Task: estimate the HSE06+D3 result for Sc3AsSe2Br2 (Immm).
Answer: calculated Eg 0.99 eV

Task: estimate the r²SCAN result for Cu2SiS3 (Cmc21).
Answer: calculated Eg 1.54 eV
When Cu2SiS3 (phase not stated) is measured, the band gap is 2.56 eV.

Q: What does GW (G₀W₀@PBEsol) give for wurtzite aluminium nitride (-2% biaxial strain in the (0001) plane)?
A: The calculated Eg is 6.22 eV.
Experimentally, unstrained AlN (wurtzite, P63mc) has a band gap of 6.28 eV (300 K).

Task: estimate the HSE06 result for Y3SiTe6 (#2).
Answer: calculated Eg 1.06 eV

Task: estimate the G0W0 with spin-orbit coupling result for SrCdHf2O6 (#26).
Answer: calculated Eg 4.88 eV

Q: What does r2SCAN+rVV10 give for Ta4MoTe2 (#139)?
A: The calculated Eg is 0.00 eV.

Q: What does GW (G₀W₀@PBEsol) give for zinc-blende boron monophosphide (+2.4% uniaxial strain along [111], other dimensions held)?
A: The calculated Eg is 1.84 eV.
Measurements on unstrained BP (zinc blende, F-43m) find a band gap of 2.0 eV.

Q: What does r²SCAN give for fluorite-type strontium dichloride (#225)?
A: The calculated Eg is 5.95 eV.
When it is measured, the band gap is 7.5 eV (Cl K and L2).

Q: What does PBE give for In2GaP3 (I-4m2) (on the lattice of In2AlP3)?
A: The calculated Eg is 0.85 eV.

Task: estimate the r²SCAN result for Co9H (#12).
Answer: calculated Eg 0.00 eV

Task: estimate the HSE06 result for rubidium iodate (RbIO3) (#160).
Answer: calculated Eg 4.26 eV
Measurements on it find an optical gap of 4.0 eV (at an unstated temperature).

Task: estimate the HSE06@PBE result for Al2PSb (#156) (at 0.5 GPa).
Answer: calculated Eg 0.91 eV

Task: estimate the r²SCAN result for cubic zirconium(III) nitride (-2% biaxial strain in the (001) plane).
Answer: calculated Eg 0.00 eV
Experiment gives unstrained ZrN (NaCl type, Fm-3m) a band gap of 0 eV (a metal, no gap).

Task: estimate the r2SCANh result for caesium hexafluorozirconate (Cs2ZrF6) (#164).
Answer: calculated Eg 8.86 eV

Q: What does r²SCAN give for CePt5Pb (#148)?
A: The calculated Eg is 0.00 eV.

Task: estimate the PBEsol result for bcc elemental tantalum (at 3 GPa).
Answer: calculated Eg 0.00 eV
In the lab, Ta (Im-3m) at ambient pressure shows a band gap of 0 eV (a metal, no gap).

Task: estimate the DD-r2SCANH with spin-orbit coupling result for baria (BaO) (#216).
Answer: calculated Eg 4.62 eV
As measured, BaO (rocksalt, Fm-3m) has a band gap of 4.0 eV.

Q: What does HSEsol give for SnGe2Se6 (#43)?
A: The calculated Eg is 2.53 eV.

Task: estimate the r²SCAN result for RbRaBr3 (#62).
Answer: calculated Eg 4.54 eV

Task: estimate the DD-r2SCANH with spin-orbit coupling result for Rb3Lu3Te2S4 (#164).
Answer: calculated Eg 1.41 eV

Task: estimate the DD-RSH-CAM with spin-orbit coupling result for Cs2AgRhCl6 (#225).
Answer: calculated Eg 3.47 eV

Task: estimate the r2SCANh result for Na2TiTeO6 (#146).
Answer: calculated Eg 4.21 eV

Task: estimate the r2SCAN+rVV10 result for Tl2TiCl6 (Fm-3m).
Answer: calculated Eg 2.20 eV

Task: estimate the HSEsol result for BaCdS2 (#122).
Answer: calculated Eg 2.67 eV

Task: estimate the PBE result for Ba2OI2 (#65) (+2% uniaxial strain along [010], other dimensions held).
Answer: calculated Eg 2.62 eV

Task: estimate the r²SCAN result for vanadium diboride (VB2) (#191) (on the lattice of TaB2).
Answer: calculated Eg 0.00 eV
In experiments on unstrained VB2 (P6/mmm), the band gap is 0 eV (a metal, no gap).

Task: estimate the r²SCAN result for K2NiP2 (Pnma).
Answer: calculated Eg 0.72 eV

Task: estimate the r²SCAN result for VS3 (#11).
Answer: calculated Eg 0.52 eV

Task: estimate the PBE+rVV10L result for zinc-blende aluminium arsenide (at 8 GPa).
Answer: calculated Eg 1.25 eV
When AlAs (F-43m) at ambient pressure is measured, the band gap is 2.2 eV (0 K).

Q: What does GW (G₀W₀@r2SCAN) give for LaSeS (#12) (start: r²SCAN)?
A: The calculated Eg is 2.65 eV.

Q: What does HSE06 give for tetragonal rubidium hexabromotellurate(IV)?
A: The calculated Eg is 2.54 eV.
Experiment gives Rb2TeBr6 (Fm-3m) a band gap of 2.19 eV (experimental optical value tabulated in a review).

Q: What does r2SCAN+rVV10 give for (HF)3(NF3) (P1)?
A: The calculated Eg is 7.59 eV.